orthorhombic Sb2Se3 (Pnma): theory against experiment

### Debye temperature
| source | value | notes |
|---|---|---|
| BEEF-vdW | 104 K | calculated |
| r2SCAN+D4 | 159 K | calculated |
| vdW-DF-cx | 176 K | calculated |
| DFT (PBEsol) | 163 K | calculated |
| PBE+D3 | 179 K | calculated |
| OFR2 | 155 K | calculated |
| optB88-vdW | 146 K | calculated |
| DFT-LDA | 180 K | calculated |
| r2SCAN meta-GGA | 137 K | calculated |
| PBE0 | 141 K | calculated |
| revPBE+D3 | 203 K | calculated |
| r2SCAN0 | 151 K | calculated |
| optB86b-vdW | 163 K | calculated |
| r2SCAN+D3 | 165 K | calculated |
| lab | 177.1 K | calorimetric, PPMS relaxation calorimetry |
| lab | 240 K | 80 K |

### Cohesive energy
| source | value | notes |
|---|---|---|
| diffusion Monte Carlo, on the r2SCAN+rVV10 structure | 2.83 eV/atom | calculated |
| r2SCAN meta-GGA | 2.82 eV/atom | calculated |
| r2SCAN+rVV10 | 3.03 eV/atom | calculated |
| DFT (PBE) | 2.91 eV/atom | calculated |
| diffusion Monte Carlo on cohesion (with LDA's fixed nodes) | 2.8 eV/atom | calculated |
| RPA, on the r2SCAN+rVV10 structure | 2.79 eV/atom | calculated |
| the RPA on formation and cohesion (on r2SCAN's orbitals) | 2.79 eV/atom | calculated |
| lab | 2.82 eV per atom | heats of formation |

### Static dielectric constant
| source | value | notes |
|---|---|---|
| PBE+D3 | 85.9 | calculated |
| r2SCAN and r2SCAN+rVV10 | 16.3 | calculated |
| DFT-LDA | 87.6 | calculated |
| r2SCAN meta-GGA | 60.8 | calculated |
| r2SCAN+rVV10 | 72.6 | calculated |
| r2SCAN+D4 | 69.5 | calculated |
| revPBE+D3 | 89.7 | calculated |
| DFT (PBEsol) | 80.3 | calculated |
| r2SCAN+D3 | 72.2 | calculated |
| DFT (PBE) | 64.7 | calculated |
| lab | 110 | at 10 GHz, approximate |

### Highest zone-center phonon (calculated without LO-TO splitting)
| source | value | notes |
|---|---|---|
| PET-OMat, harmonic, on a structure that the potential relaxed and DFT didn't | 222 cm⁻¹ | calculated |
| B3LYP | 238 cm⁻¹ | calculated |
| DFT (PBEsol) | 215 cm⁻¹ | calculated |
| r2SCAN-L | 228 cm⁻¹ | calculated |
| MACE-MPA-0+D3(BJ) (machine-learned potential) | 202.6 cm⁻¹ | calculated |
| vdW-DF-cx | 213 cm⁻¹ | calculated |
| optB86b-vdW | 213 cm⁻¹ | calculated |
| optB88-vdW | 211 cm⁻¹ | calculated |
| HSE06 hybrid DFT | 243 cm⁻¹ | calculated |
| MS2 | 228 cm⁻¹ | calculated |
| DFT (PBE) | 220 cm⁻¹ | calculated |
| DFT-LDA | 215.3 cm⁻¹ | calculated |
| PBE0 | 246 cm⁻¹ | calculated |
| r2SCAN meta-GGA | 234 cm⁻¹ | calculated |
| lab | 213.3 cm⁻¹ | orthorhombic Pbnm, single crystal, Raman spectroscopy |
| lab | 213 cm⁻¹ | at 300 K, by Raman spectroscopy, on a single crystal |

### Heat capacity at 300 K
| source | value | notes |
|---|---|---|
| r2SCAN+rVV10 | 122 J/(K mol Sb2Se3) | calculated |
| lab | 127 J/(mol K) | heat capacity, 298 K |
| lab | 29.871 cal/(mol K) | heat capacity, 298 K |
| lab | 124.9 J/(mol K) | heat capacity, 298 K |

### Bulk modulus
| source | value | notes |
|---|---|---|
| r2SCAN meta-GGA | 19 GPa | calculated |
| r2SCAN+rVV10 | 26 GPa | calculated |
| r2SCAN+D4 | 24 GPa | calculated |
| lab | 30 GPa | powder, pressure-volume equation of state |
| lab | 32.7 GPa | powder, pressure-volume equation of state |

### Electron mass
| source | value | notes |
|---|---|---|
| PBE+D3(BJ) | 0.181 m_e | calculated |
| HSE06+D3 | 0.306 m_e | calculated |
| HSE06 with spin-orbit coupling where it matters, over all directions | 0.38 m_e | calculated |
| r2SCAN+D3(BJ) | 0.368 m_e | calculated |
| optB88-vdW | 0.343 m_e | calculated |
| r2SCAN+rVV10, without spin-orbit coupling, over all directions | 0.4 m_e | calculated |
| r2SCAN+rVV10 | 0.19 m_e | calculated |
| PBEsol+D3 | 0.179 m_e | calculated |
| rev-vdW-DF2 | 0.417 m_e | calculated |
| TPSS | 0.432 m_e | calculated |
| lab | 2.2 m_e | - |

### Density
| source | value | notes |
|---|---|---|
| HSE06+D3 | 5.782 g/cm³ | calculated |
| rev-vdW-DF2 | 5.827 g/cm³ | calculated |
| r2SCAN+rVV10 | 5.74 g/cm³ | calculated |
| r2SCAN+D4 | 5.67 g/cm³ | calculated |
| rVV10 | 5.529 g/cm³ | calculated |
| DFT (PBE) | 5.33 g/cm³ | calculated |
| r2SCAN+D3(BJ) | 5.783 g/cm³ | calculated |
| r2SCAN meta-GGA | 5.44 g/cm³ | calculated |
| lab | 5.81 g/cm³ | 300 K |
| lab | 5.8 g/cm³ | orthorhombic |
| lab | 5.84 g/cm³ | orthorhombic |
| lab | 5.848 g/cm³ | - |

### Lattice thermal conductivity at 300 K
| source | value | notes |
|---|---|---|
| Boltzmann equation in r2SCAN+rVV10 | 1 W/(m K) | calculated |
| lab | 1 W/(m K) | thermal conductivity, 300 K |

### Volume
| source | value | notes |
|---|---|---|
| DFT (PBE) | 29.93 Å³/atom | calculated |
| optB86b-vdW | 27.47 Å³/atom | calculated |
| r2SCAN+rVV10 | 27.8 Å³/atom | calculated |
| AM05 | 27.7 Å³/atom | calculated |
| r2SCAN meta-GGA | 29.3 Å³/atom | calculated |
| vdW-DF2 | 32.86 Å³/atom | calculated |
| HSEsol | 27.14 Å³/atom | calculated |
| PBE0 | 29.53 Å³/atom | calculated |
| rVV10 | 28.85 Å³/atom | calculated |
| B3LYP | 35.13 Å³/atom | calculated |
| DFT-LDA | 26.08 Å³/atom | calculated |
| DFT (PBEsol) | 26.58 Å³/atom | calculated |
| MACE-MPA-0+D3(BJ) (machine-learned potential) | 27.38 Å³/atom | calculated |
| HSE06 hybrid DFT | 29.23 Å³/atom | calculated |
| lab | 26.92 Å³/atom | diffraction |
| lab | 27.09 Å³/atom | diffraction |